DFT results

Calculations on CaTaNbO6 (P-31c) with DFT-r2SCAN yield a bulk modulus B0 of 114 GPa.
Calculations on 2H-molybdenum diselenide with r2SCAN+rVV10 yield a bulk modulus B0 of 50 GPa. When it is measured, the bulk modulus is 45.7 GPa (2H, high-pressure X-ray diffraction).